Simulation summary

La2Be2O5 (No. 15) was studied in r²SCAN, where its density equals 6.07 g/cm³, its energy above competing phases equals 10 meV/atom and its cohesive energy equals 6.66 eV/atom. Experiment gives it a density of 6.061 g/cm³ (monoclinic, single crystal).
K2Fe(CO3)2 (No. 12) was studied in r2SCAN+U, where its nearest neighbours (C–O) equals 1.29 Å, its nearest neighbours (Fe–O) equals 2.09 Å and its nearest neighbours (K–O) equals 2.75 Å.
Y3CuSe2 (No. 12) was studied in r²SCAN, where its bulk modulus equals 73 GPa.
RbSrRu2O8 (No. 12) was studied in r²SCAN, where its electrons per atom (filled shells, Rb 4p) equals 6.0, its band centre from the Fermi level (filled shells, Rb 4p) equals -10.16 eV, its electrons per atom (filled shells, Ru 4d) equals 5.3, its band centre from the Fermi level (filled shells, Ru 4d) equals -6.50 eV, its electrons per atom (filled shells, O 2p) equals 4.8 and its band centre from the Fermi level (filled shells, O 2p) equals -4.08 eV.
KCoTaSe3 (P21/m) was studied in HSE, where its theoretical least direct gap equals 1.13 eV.
Within r2SCAN+D3, hexagonal WC (No. 187) is found to have an isotropic shear modulus of 303 GPa, an isotropic Young's modulus of 731 GPa, an isotropic Poisson's ratio of 0.205, an elastic constant C11 of 751 GPa, an elastic constant C12 of 248 GPa and an elastic constant C13 of 178 GPa. When it is measured, the shear modulus is 262 GPa (298 K), the Young's modulus is 700 GPa (approximate), the Poisson's ratio is 0.194, the C11 is 720 GPa (single crystal, ultrasonic pulse-echo), the C12 is 254 GPa (single crystal) and the C13 is 267 GPa (single crystal).
Within r2SCAN+rVV10, KAgZnCl5 (C2/c) is found to have an energy above hull of 32 meV/atom, a cohesive energy of 2.87 eV/atom and a density of 3.13 g/cm³.
WMoTe3Se (No. 187) was studied in r2SCAN+rVV10 and r2SCAN, where its largest longitudinal e equals 0.12 C/m², its largest longitudinal d equals 1.0 pC/N, its largest shear d equals 2.0 pC/N, its size of hydrostatic d equals 0.0 pC/N, its largest longitudinal g equals 6.0 mV m/N and its largest thickness coupling k2 equals 0.1 %.
Within r2SCAN+rVV10, a film of orthorhombic OsSb2(110) on trigonal SnS2(0001) is found to have a work of separation of 0.311 J/m², a shortest distance across of 2.86 Å and an interface dipole of -0.862 eV.
Within GGA-PBEsol, Ruddlesden-Popper Sr2TiO4 (No. 139) (+3% uniaxial strain parallel to [110]) is found to have a mean electronic relative permittivity of 5.041 and a long-wavelength refractive index (mean over directions) of 2.245. Experiment gives unstrained Sr2TiO4 (I4/mmm) an electronic permittivity of 4.5 (powder, infrared reflectivity fit).
Conduction-band electrons in Bi2OS2 (No. 129) was studied in r2SCAN + spin-orbit coupling (remark: The undoped crystal's own electrons and holes change the coefficient by 10 μV/K or more up to 10¹⁸ per cm³ at 600 K and up to 10¹⁹ at 900 K, and the second set's often at heavier doping and lower temperature too. Those values hang on the gap, and on giving electrons and holes the same relaxation time. r2SCAN usually makes a gap too narrow. HSE06 gives these bands a gap of 0.64 eV), where its Seebeck coefficient at 300 K (doping 1e+18 per cm³) equals -470 μV/K, its Seebeck coefficient at 300 K (doping 1e+19 per cm³) equals -272 μV/K, its Seebeck coefficient at 300 K (doping 1e+20 per cm³) equals -90 μV/K and its Seebeck coefficient at 300 K (doping 1e+21 per cm³) equals -19 μV/K.
Rb2EuF6 (No. 164) was studied in r²SCAN, where its site moments (Eu) equals 5.40 μB.